DFT results

1. tetragonal LaCo2Ge2 (space group I4/mmm, no. 139): DFT (r2SCAN) (remark: With all its spins parallel, the crystal lies 25 meV per spin above this order in r2SCAN, which is far less than in the model. So its spins don't follow the model, and none of these values can be relied on) antiferromagnetic ordering temperature 149 K, mean-field ordering temperature 231 K, Θ_CW -287 K
2. PbCrO(BO3) (space group Pnma): r2SCAN+U antiferromagnetic ordering temperature 6.1 K, mean-field ordering temperature 13 K, Θ_CW 3.3 K, spin wave (SW) bandwidth W_SW 4.8 meV, spin-wave velocity along the fastest direction 0.50 km s⁻¹, spin-wave velocity along the slowest direction 0.31 km s⁻¹ [experiment: Curie-Weiss temperature = -45 K]
3. hexagonal Ba3Fe2PtO9 (space group P6_3mc, no. 186): r2SCAN+U antiferromagnetic ordering temperature 176 K, mean-field ordering temperature 363 K, Θ_CW 290 K, spin wave (SW) bandwidth W_SW 102 meV, spin-wave velocity along the fastest direction 2.8 km s⁻¹, spin-wave velocity along the slowest direction 1.3 km s⁻¹
4. monoclinic NiGa2Cl8 (space group C2/c, no. 15): r2SCAN+U+rVV10 antiferromagnetic ordering temperature 0.63 K, mean-field ordering temperature 1.0 K, Θ_CW -1.4 K, spin wave (SW) bandwidth W_SW 0.34 meV, spin-wave velocity along the fastest direction 0.29 km s⁻¹, spin-wave velocity along the slowest direction 0.06 km s⁻¹
5. rhombohedral MgMn2(BO3)2 (space group R-3, no. 148): r2SCAN+U antiferromagnetic ordering temperature 104 K, mean-field ordering temperature 280 K, Θ_CW -302 K, spin wave (SW) bandwidth W_SW 28 meV, spin-wave velocity along the fastest direction 9.3 km s⁻¹
6. monoclinic ScZrFe (space group C2/m, no. 12): DFT (r2SCAN) antiferromagnetic ordering temperature 572 K, mean-field ordering temperature 1190 K, Θ_CW 955 K, spin wave (SW) bandwidth W_SW 863 meV, spin-wave velocity along the fastest direction 51 km s⁻¹, spin-wave velocity along the slowest direction 31 km s⁻¹
7. monoclinic NaZr2VF11 (space group C2/m, no. 12): r2SCAN+U antiferromagnetic ordering temperature 1.8 K, mean-field ordering temperature 3.2 K, Θ_CW -3.5 K, spin wave (SW) bandwidth W_SW 0.57 meV, spin-wave velocity along the fastest direction 0.40 km s⁻¹, spin-wave velocity along the slowest direction 0.11 km s⁻¹
8. orthorhombic BaNiF4 (space group Cmc2_1, no. 36): r2SCAN+U antiferromagnetic ordering temperature 45 K, mean-field ordering temperature 113 K, Θ_CW -117 K, spin wave (SW) bandwidth W_SW 29 meV, spin-wave velocity along the fastest direction 15 km s⁻¹ [experiment: Néel temperature = 70 K]
9. cubic Ra2MnThO6 (space group Fm-3m, no. 225): r2SCAN+U antiferromagnetic ordering temperature 10 K, mean-field ordering temperature 16 K, Θ_CW -43 K, spin wave (SW) bandwidth W_SW 5.0 meV
10. triclinic CaY2MoO6 (space group P1, no. 1): r2SCAN+U (remark: Some of its fitted couplings may be false, so none of these values can be relied on) antiferromagnetic ordering temperature 5.0 K, mean-field ordering temperature 6.6 K, Θ_CW -1.7 K, spin wave (SW) bandwidth W_SW 2.1 meV, spin-wave velocity along the fastest direction 0.84 km s⁻¹, spin-wave velocity along the slowest direction 0.39 km s⁻¹
11. monoclinic La5Y2In4 (space group P2/m, no. 10): DFT (r2SCAN) antiferromagnetic ordering temperature 96 K, mean-field ordering temperature 266 K, Θ_CW 224 K, spin wave (SW) bandwidth W_SW 670 meV
12. tetragonal Ba2CuUO6 (space group I4/m, no. 87): r2SCAN+U antiferromagnetic ordering temperature 4.2 K, mean-field ordering temperature 7.7 K, Θ_CW 0.96 K, spin wave (SW) bandwidth W_SW 6.2 meV, spin-wave velocity along the fastest direction 2.0 km s⁻¹
13. rhombohedral NiIrPt2 (space group R3m, no. 160): DFT (r2SCAN) antiferromagnetic ordering temperature 163 K, mean-field ordering temperature 226 K, Θ_CW 177 K, spin wave (SW) bandwidth W_SW 190 meV, spin-wave velocity along the fastest direction 19 km s⁻¹
14. triclinic Li7Co5O12 (space group P-1, no. 2): r2SCAN+U antiferromagnetic ordering temperature 11 K, mean-field ordering temperature 27 K, Θ_CW -22 K, spin wave (SW) bandwidth W_SW 15 meV, spin-wave velocity along the fastest direction 4.8 km s⁻¹
15. cubic BiCu7O12 (space group Im-3, no. 204): DFT (r2SCAN) antiferromagnetic ordering temperature 495 K, mean-field ordering temperature 678 K, Θ_CW -682 K, spin wave (SW) bandwidth W_SW 347 meV, spin-wave velocity along the fastest direction 110 km s⁻¹
16. Li2FeI4 (space group P-42m): r2SCAN+U+rVV10 antiferromagnetic ordering temperature 1.4 K, mean-field ordering temperature 2.9 K, Θ_CW -7.0 K, spin wave (SW) bandwidth W_SW 0.64 meV